Simulation summary

formula & symmetry & case & functional & remark & result & lab value \\
\hline
monoclinic MnCsP$_{2}$Se$_{7}$ & C2, no. 5 & - & DFT-HSE06 & - & calculated single-spin-channel band gap 2.25 eV & - \\
trigonal Mg$_{2}$SCl$_{2}$ & P$\bar{3}$m1, no. 164 & - & r²SCAN+rVV10 & - & main component V$_{zz}$ of the EFG tensor at Mg 0.117 ×10²¹ V/m²; Mg-site field-gradient asymmetry parameter 0.00; absolute value of the nuclear quadrupole coupling constant of magnesium 0.562 MHz; highest Mg NQR frequency 0.169 MHz; main component V$_{zz}$ of the EFG tensor at S 0.145 ×10²¹ V/m²; S-site field-gradient asymmetry parameter 0.00 & - \\
monoclinic CaGe$_{2}$O$_{5}$ (110) & - & outermost layer O, subsurface CaGeO & DFT-r2SCAN & - & surface formation energy 1.08 J m⁻² & - \\
rhombohedral Zn$_{15}$Cu$_{2}$Ca$_{2}$ & R$\bar{3}$m, no. 166 & - & DFT-r2SCAN & - & number of electrons in occupied 3d states per Cu atom 9.8; barycentre of the filled part of the Cu 3d band referenced to the Fermi energy -3.03 eV; number of electrons in occupied 3d states per Zn atom 10; barycentre of the filled part of the Zn 3d band referenced to the Fermi energy -7.75 eV & - \\
Cd3SeS2 & Fdd2 & - & r²SCAN+rVV10 & - & first moment of the normalized cadmium partial phonon density of states 99 cm⁻¹; first moment of the normalized selenium partial phonon density of states 151 cm⁻¹; first moment of the normalized sulfur partial phonon density of states 249 cm⁻¹ & - \\
Ra2MgPuO6 & Fm-3m & - & DFT-r2SCAN & - & calculated smallest direct gap 0.83 eV; calculated band gap with SOC 0.67 eV & - \\
Na3B20 & Cmmm & - & DFT-r2SCAN & metallic, and in good metals electrons carry most of the heat & bulk/shear modulus ratio 1.40; longitudinal wave speed c$_{L}$ 11.6 km/s; v$_{t}$ 7.01 km/s; Debye sound velocity v$_{D}$ 7.75 km/s; Debye temperature 1090 K; κ$_{min}$ 3.2 W/m-K & - \\
La2H2Te2SeS & Pm & - & DFT-PBEsol & doubtful & m$_{e}$* 1.15 mₑ & - \\
orthorhombic PbZr$_{2}$Y$_{2}$Sb & Imma, no. 74 & - & GAM & - & density of states N(E) averaged over approximately E$_{F}$ ± 0.4 eV 0.894 states/eV per atom & - \\
tetragonal Ta$_{2}$LaGe$_{2}$ & I4/mmm, no. 139 & - & DFT-PBEsol & - & bulk modulus 131 GPa & - \\
rhombohedral PbNa$_{3}$K$_{3}$Cl$_{8}$ & R$\bar{3}$m, no. 166 & - & DFT-HSE06 & - & calculated bandgap 4.99 eV & - \\
orthorhombic CaSr$_{2}$P$_{2}$ & Cmc2$_{1}$, no. 36 & - & r²SCAN and r²SCAN+rVV10 & signs depend on the cell's orientation & electro-optic tensor element r$_{23}$ 2.20 pm/V; electro-optic tensor element r$_{13}$ 1.38 pm/V; electro-optic tensor element r$_{42}$ 1.19 pm/V; electro-optic tensor element r$_{33}$ -1.18 pm/V; electro-optic tensor element r$_{51}$ 0.64 pm/V & - \\
P63/mmc BN(0001) on I-42d AgAlS2(101) & - & - & r²SCAN+rVV10 with HSE06 band edges & - & ΔE$_{v}$ (BN relative to AgAlS$_{2}$) -0.546 eV; ΔE$_{c}$ (BN relative to AgAlS$_{2}$) 1.78 eV & - \\
hexagonal LiO & P6$_{3}$/mmc, no. 194 & biaxial ε$_{∥}$ = +1.6%, (0001) plane & DFT-HSE06 & - & calculated direct band gap 4.307 eV & unstrained LiO (P63/mmc): optical gap = 3.0 eV (powder, 295 K, UV/Vis diffuse reflectance) \\
orthorhombic KRbS & Pnma, no. 62 & P incorporated on the S sublattice (P$_\text{S}$) & r²SCAN+rVV10 with HSE06 band edges & - & 0–0 transition energy for hole capture starting from charge state -1 2.12 eV; relaxation energy E$_{rel}$ (hole capture, initial charge -1) 0.51 eV; mean phonon energy ħω for hole capture at q = -1 19 meV; HR factor S, lower limit (h⁺ capture, charge state -1) 26.4; E$_{em}$ (radiative h⁺ capture, initial charge -1) 1.61 eV & - \\
monoclinic NbHfLaN$_{3}$ & P2$_{1}$/m, no. 11 & - & DFT-r2SCAN & - & minimum niobium–nitrogen bond distance d$_{min}$ 2.15 Å; minimum hafnium–nitrogen bond distance d$_{min}$ 2.25 Å; minimum lanthanum–nitrogen bond distance d$_{min}$ 2.48 Å & - \\